First-principles data

formula & symmetry & case & functional & remark & result & experimental value \\
\hline
tetragonal CdNa$_4$O$_3$ & #119 & - & HSE06 & - & theoretical energy gap 2.57 eV & - \\
triclinic CuC$_{10}$N$_4$H$_4$S$_4$Cl$_2$ & #2 & - & r2SCAN+rVV10 & - & absolute value of the nuclear quadrupole coupling constant of chlorine 24.6 MHz; highest ν$_{NQR}$(Cl) 12.7 MHz & - \\
monoclinic B$_2$BiO$_6$Sr & #15 & - & r2SCAN & - & real part ε$_1$ of the complex permittivity for 633 nm light 3.6; Im(ε) at 633 nm 0.96 & - \\
hexagonal AuK$_5$P$_2$ & #194 & K interstitial & r2SCAN+rVV10 with HSE06 band edges & - & ε(+1/0) − E$_v$ 1.19 eV; E$_c$ − ε(+1/0) 0.04 eV & - \\
triclinic Mo$_4$Na$_6$O$_{21}$U$_2$ & #2 & - & r2SCAN & - & ΔE$_{hull}$ 0.0 meV/atom; cohesive energy per atom 5.50 eV/atom; ρ$_{calc}$ 4.75 g/cm3; formation energy with SOC -2.495 eV/atom & - \\
Cu2Ag2Au7 & Imm2 & - & r2SCAN & - & V$_{zz}$ at the Ag nucleus 2.96 ×10²¹ V/m²; Ag quadrupolar asymmetry parameter η$_Q$ 0.69 & - \\
monoclinic BiMgZn & #12 & two-dimensional crystal, 3-layer stack & LDA & - & workfunction 4.26 eV & - \\
orthorhombic C$_3$NbTi$_2$ & #62 & - & r2SCAN & - & DOS(E$_F$) 0.25 per eV per atom & - \\
orthorhombic AuInMg$_2$S$_4$ & #31 & - & HSE06 & - & theoretical minimum vertical gap between the valence and conduction bands 2.22 eV; theoretical band gap in the presence of spin-orbit coupling 2.15 eV & - \\
hexagonal O$_3$SbTl & #182 & - & HSE06 & - & theoretical monolayer energy gap 4.09 eV & - \\
tetragonal Pd$_2$Pt$_3$ & #139 & - & r2SCAN & - & interband part of Im ε(ω) at a photon energy of 0.5 eV 100; interband part of Im ε(ω) at a photon energy of 0.75 eV 64; interband part of Im ε(ω) at a photon energy of 1 eV 47; interband part of Im ε(ω) at a photon energy of 1.25 eV 37; interband part of Im ε(ω) at a photon energy of 1.5 eV 31; interband part of Im ε(ω) at a photon energy of 2 eV 19 & - \\
trigonal O$_6$Ru$_2$Sr & #162 & - & HSE06 fit to orders, Monte Carlo & classical, and 367 K with the quantum factor & T_N (HSE06, fit to magnetic configurations) 220 K & Néel temperature = 565 K (by neutron diffraction and magnetisation, on a powder) \\
rhombohedral HfS$_2$ & #166 & vacant Hf site & r2SCAN+rVV10 with HSE06 band edges & further charges may be stable & ε(0/−2) − E$_v$ 1.22 eV; E$_c$ − ε(0/−2) 0.60 eV; ε(−2/−4) − E$_v$ 1.55 eV; E$_c$ − ε(−2/−4) 0.27 eV & - \\
K4Ti4OBr12 & C2/m & - & r2SCAN+U+rVV10 & - & formation energy -1.80 eV/atom & - \\
hexagonal LaLiTe & #187 & - & r2SCAN+rVV10 & - & formation energy -1.22 eV/atom & - \\
Ba2AuAs & R-3m & - & r2SCAN & - & m$_e$* 0.31 mₑ & - \\